Calculated properties

optB88-vdW gives beta-cristobalite silicon dioxide (I-42d, No. 122) (under biaxial strain of -3% in the (110) plane) a strain energy of 7.357 meV per atom and a direction-averaged in-plane stress σip (positive for tension) of -2.793 GPa.
r2SCAN+U gives orthorhombic HMn2O4 (Pmc21, No. 26) a density of 4.45 g cm⁻³ and an energy relative to competing phases of 6 meV per atom.
Measurements on AgCsO (KAgO type, I-4) find a density of 5.1 g/cm³ (directly measured density). DFT-r2SCAN gives tetragonal AgCsO (I4/mmm, No. 139) a density of 5.23 g cm⁻³, an energy relative to competing phases of -71 meV per atom and a cohesive energy per atom of 3.00 eV atom⁻¹.
DFT-HSE06 gives tetragonal BNbO4 (I41/amd, No. 141) a calculated smallest direct gap of 4.27 eV.
DFT-r2SCAN predicts that rhombohedral AuBaLi6 (R-3m, No. 166) has a density of 3.25 g cm⁻³, an energy relative to competing phases of 52 meV per atom, a cohesive energy per atom of 2.02 eV atom⁻¹ and a density of states at the Fermi energy of 0.46 per eV per atom.
When MgO (Fm-3m) is measured, the band gap is 7.77 eV (rocksalt, 300 K). GW (G0W0@PBE) gives magnesia (MgO) a calculated minimum vertical band gap of 7.225 eV.
DFT-PBEsol gives α-N2SZr2 (P = 2 GPa) a lowest ω_opt(Γ) (< 0 if imaginary) of 163.4 cm^-1, an average lattice thermal conductivity at room temperature of 17.15 W m⁻¹ K⁻¹, a 300 K lattice thermal conductivity (LTC) transverse to the c axis of 20.40 W m⁻¹ K⁻¹, a phonon thermal conductivity along the c-axis at room temperature of 10.66 W m⁻¹ K⁻¹ and an isotopically pure lattice thermal conductivity κ_pure at room temperature, averaged over x, y and z of 18.10 W m⁻¹ K⁻¹.
DFT-PBE gives N substituting for O (site 1 of 2) in Li4ZrO4 (Cmcm) (6.25% N) a total magnetic moment per cell of 1 μ_B and a maximum local spin moment of 0.713 μ_B.
DFT-r2SCAN predicts that LiIrSi (P4/nmm) has a density of 7.74 g cm⁻³, a cohesive energy per atom of 5.11 eV atom⁻¹ and a density of states at the Fermi energy of 0.197 per eV per atom.
r2SCAN+U gives tetragonal FeO6OsSr2 (P4/mmm, No. 123) a largest local moment of 3.87 μ_B and a magnetization of 0.00 T.
Experiment gives PbS (Fm-3m) a volume of 26.15 Å³/atom (diffraction). DFT-PBE predicts that galena (PbS) (Fm-3m) has a volume per atom of 27.0 Å3/atom.
PET-OMat-S (machine-learned potential) predicts that rhombohedral AlC2V (R-3m, No. 166) has a volume per atom of 9.3 Å3/atom.
PET-OMAD-S (machine-learned potential) predicts that tetragonal Ag2AlTi (P4mm, No. 99) has a lowest ω_opt(Γ) (< 0 if imaginary) of 93.33 cm^-1.
DFT-PBE predicts that rhombohedral InNaSe2 (R-3m, No. 166) has a formation energy from the elements of -0.80 eV atom⁻¹.
When unstrained Zr (P63/mmc) is measured, the resistivity is 42.4 μΩ cm (295 K). DFT-PBEsol predicts that hcp zirconium (under biaxial strain of +1% in the (0001) plane) has a room-temperature resistivity of 50.3 μΩ cm.
r2SCANh predicts that tetragonal magnesium boron nitride (Mg3BN3) (P4/mmm, No. 123) has a calculated energy gap of 1.31 eV.
Experiment gives CdSe (P63mc) a volume of 28.05 Å³/atom (diffraction). Stillinger-Weber (force field) gives zinc-blende CdSe (F-43m) a volume per atom of 27.7 Å3/atom.
PET-OMat-S+D3(BJ) (machine-learned potential) predicts that a 2D sheet of monoclinic MoTe4W (C2/m, No. 12) (3-layer-thick film) has a cleavage energy of 0.61 J m⁻².
DFT-r2SCAN gives rhombohedral GeInRh3Se2 (R-3m, No. 166) a density of 8.71 g cm⁻³ and a cohesive energy per atom of 4.37 eV atom⁻¹.
DFT-PBEsol gives cubic LiNi2Si (Fm-3m, No. 225) (remark: without LO-TO splitting) a highest Γ-point phonon frequency of 519 cm^-1.
DFT-r2SCAN predicts that Tm2PdSi3 (P6/mmm) has a volume per atom of 18.7 Å3/atom.
DFT-PBE predicts that RhIrAl2 (P4/mmm) has a formation energy from the elements of -0.98 eV atom⁻¹.
MACE-MPA-0+D3(BJ) (machine-learned potential) gives a sheet of 3R-WS2 (R3m) (1 layer) a cleavage energy of 0.54 J m⁻².
DFT-r2SCAN gives rhombohedral barium hexafluoroplumbate (BaPbF6) (R-3m, No. 166) a density of 6.00 g cm⁻³, an energy relative to competing phases of 12 meV per atom and a cohesive energy per atom of 4.22 eV atom⁻¹.
PET-OMat-S+D3(BJ) (machine-learned potential) predicts that SnPtS4 (P2/m) has a bulk modulus B of 48 GPa.
DFT-r2SCAN gives monoclinic LiN2NaO6 (P21/c, No. 14) a density of 2.37 g cm⁻³, an energy relative to competing phases of 6 meV per atom and a cohesive energy per atom of 3.94 eV atom⁻¹.
DFT-r2SCAN predicts that tetragonal Au3IrZn5 (I4mm, No. 107) has a density of 13.72 g cm⁻³, a cohesive energy per atom of 2.97 eV atom⁻¹ and a density of states at the Fermi energy of 0.24 per eV per atom.
DFT-PBEsol gives PbMgTa2O6 (R3) (wavelength: 633, thickness: 200) an a* of 14, a b* color value (+ yellow, − blue) of 41, a CIELAB chroma C*ab of 43, a solar absorptance αs (flat surface) of 59 %, a visible light transmittance of a film 200 nm thick of 1 % and a spectral bandwidth of optical hyperbolicity of 0.00 eV.
r2SCANh gives orthorhombic Cu2S3Si (Cmc21, No. 36) a volume per atom of 17.5 Å3/atom.
PET-MAD-S 1.6 (machine-learned potential) gives trigonal Al3AsP2 (P3m1, No. 156) (shear strain of +4.5% between the [1-100] and [11-20] directions) a strain energy of 6.228 meV per atom and a shear stress component of 2.149 GPa.
DFT-r2SCAN predicts that LiMnN2 (I-42d) has a density of 3.50 g cm⁻³, an energy relative to competing phases of 140 meV per atom, a cohesive energy per atom of 4.00 eV atom⁻¹ and a density of states at the Fermi energy of 0.17 per eV per atom.
BEEF-vdW predicts that tetragonal Be3Ir3OsPt (P4mm, No. 99) has a total magnetic moment per atom of 0.00 μB/atom.